{"compound": "NiPZn", "space_group": "F-43m", "method": "DFT (r2SCAN)", "formation enthalpy [eV/atom]": -0.30}
{"compound": "Bi2H2STe", "space_group": "P-3m1", "method": "MS1", "mean atomic volume [Å³/atom]": 19.0}
{"compound": "ordered ScIn0.2Ga0.8", "space_group": "P4/mmm", "method": "DFT (r2SCAN)", "mean atomic volume [Å³/atom]": 19.4}
{"compound": "BaMg2O7Sn2", "space_group": "I4/mmm", "method": "r2SCAN shifted to the HSE06 gap", "static refractive index n(0)": 1.89, "ε_∞": 3.58, "n at 589 nm": 1.93, "Δn (long-wavelength limit)": 0.000, "Δn at 589 nm": 0.002, "V-number": 34}
{"compound": "Ga3MgPt", "space_group": "I4mm", "method": "DFT (r2SCAN)", "DOS(E_F) (with SOC) [per eV per atom]": 0.30}
{"compound": "C7H24NNaO5S2", "space_group": "P-1", "method": "r2SCAN+rVV10", "electron occupation of the 1s subshell per hydrogen atom": 0.5, "centre of gravity of the occupied H 1s states with respect to the top of the valence band [eV]": -6.07, "electron occupation of the 3p subshell per sulfur atom": 4.4, "centre of gravity of the occupied S 3p states with respect to the top of the valence band [eV]": -1.71}
{"compound": "BaIrO3", "space_group": "Pm-3m", "method": "revPBE+D3", "formation enthalpy [eV/atom]": -1.43}
{"compound": "wurtzite CdS", "space_group": "P63mc", "method": "Stillinger-Weber (force field)", "Voigt–Reuss–Hill shear modulus [GPa]": 41.72, "E_VRH [GPa]": 102.0, "elastic constant C11 [GPa]": 118.8, "elastic constant C12 [GPa]": 34.38, "elastic constant C13 [GPa]": 30.01, "elastic constant C33 [GPa]": 123.2, "experimental value": "shear modulus = 15 GPa (hexagonal, 293 K, polycrystal average from single-crystal data), Young's modulus = 45 GPa, C11 = 87 GPa (hexagonal, single crystal, 298 K), C12 = 50.4 GPa (single crystal, 298 K), C13 = 51 GPa, C33 = 93.8 GPa (hexagonal, class 6mm)"}
{"compound": "CeP2S6Tl", "space_group": "P2_1/c", "method": "DFT (r2SCAN)", "elastic stiffness C44 [GPa]": 20.7, "elastic stiffness C55 [GPa]": 10.2, "elastic stiffness C66 [GPa]": 8.4, "elastic stiffness C15 [GPa]": -1.4, "elastic stiffness C25 [GPa]": -3.5, "elastic stiffness C35 [GPa]": -4.2}
{"compound": "Tl2CmP2S7", "space_group": "C2/m", "method": "r2SCAN+rVV10", "mean Bader charge on thallium atoms [e]": 0.70, "mean net Bader charge per curium atom [e]": 1.89, "mean Bader charge on phosphorus atoms [e]": 1.52, "mean Bader charge on sulfur atoms [e]": -0.90}
{"compound": "GePd6Y2", "space_group": "P-3m1", "method": "DFT (r2SCAN)", "electron occupation of the 4d subshell per yttrium atom": 1.8, "DOS-weighted average of E − E_F over occupied Y 4d states [eV]": -2.93, "electron occupation of the 4d subshell per palladium atom": 9.3, "DOS-weighted average of E − E_F over occupied Pd 4d states [eV]": -3.26, "electron occupation of the 4s subshell per germanium atom": 1.4, "DOS-weighted average of E − E_F over occupied Ge 4s states [eV]": -9.71}
{"compound": "Cl8Li2PuSr", "space_group": "P-1", "method": "r2SCAN+U", "mean atomic volume [Å³/atom]": 27.5}
{"compound": "MoRuSi", "space_group": "I4mm", "method": "DFT (r2SCAN)", "basal-plane ρλ [10⁻¹⁶ Ω m²]": 8.612, "c-axis resistivity scaling figure of merit (ρ_0λ) [10⁻¹⁶ Ω m²]": 18.26}
{"compound": "PdTaTi3", "space_group": "C2/m", "method": "DFT (r2SCAN)", "density of states at the Fermi level [per eV per atom]": 0.81}
{"compound": "InNbS2", "space_group": "P-6m2", "method": "DFT (r2SCAN)", "N_5s(E_F) of In in states/(eV·In atom)": 0.054, "N_5p(E_F) of In in states/(eV·In atom)": 0.56, "N_4d(E_F) of Nb in states/(eV·Nb atom)": 0.56, "N_3p(E_F) of S in states/(eV·S atom)": 0.17}
{"compound": "Cl6PtSr", "space_group": "R-3m", "method": "hybrid DFT (HSE06)", "theoretical band-gap energy [eV]": 2.79}
{"compound": "Cu2HgSnTe2Se2", "space_group": "C2", "system": "La on Hg's site", "method": "hybrid DFT (HSE06)", "E(+1/0) - E_VBM [eV]": 0.37, "E_CBM - E(+1/0) [eV]": 0.00}
{"compound": "Ba(110)/AlN(11−20) stack", "method": "r2SCAN+rVV10", "equilibrium interfacial distance d_0 [angstrom]": 2.36}
{"compound": "Cr5Se2Te6", "space_group": "C2/m", "method": "DFT (r2SCAN)", "formation enthalpy [eV/atom]": -0.53}
{"compound": "Cs2F6NaTi", "space_group": "C2/m", "method": "r2SCAN+U", "remark": "has imaginary modes; without LO-TO splitting", "highest-frequency Γ mode without LO–TO splitting [cm⁻¹]": 538}
{"compound": "Al3Hf2Rh", "space_group": "P6_3/mmc", "method": "DFT (r2SCAN)", "remark": "metallic, and in good metals electrons carry most of the heat", "ratio of bulk modulus to shear modulus": 1.57, "longitudinal wave speed c_L [km s⁻¹]": 5.55, "S-wave velocity V_S [km s⁻¹]": 3.25, "mean acoustic wave velocity [km s⁻¹]": 3.61, "Debye temperature θ_D [K]": 421, "minimum phonon thermal conductivity [W m-1 K-1]": 1.0}
{"compound": "AgFeO7V2", "space_group": "P-1", "system": "at T = 300 K", "method": "r2SCAN+U", "wavenumber below which vibrational modes carry 50% of the heat current [cm⁻¹]": 81, "wavenumber below which vibrational modes carry 90% of the heat current [cm⁻¹]": 331}
{"compound": "CoO6SbZr", "space_group": "P4_2nm", "method": "hybrid DFT (HSE06)", "maximum absolute local magnetic moment on Co (atomic-sphere integration) [μ_B]": 3.15, "maximum absolute local magnetic moment on O (atomic-sphere integration) [μ_B]": 0.11}
{"compound": "AlBi9Ca11", "space_group": "Iba2", "method": "r2SCAN+rVV10", "Al–Bi nearest-neighbor distance [angstrom]": 2.82, "first-neighbor distance r(Bi–Bi) [angstrom]": 3.03, "Ca–Bi nearest-neighbor distance [angstrom]": 3.08}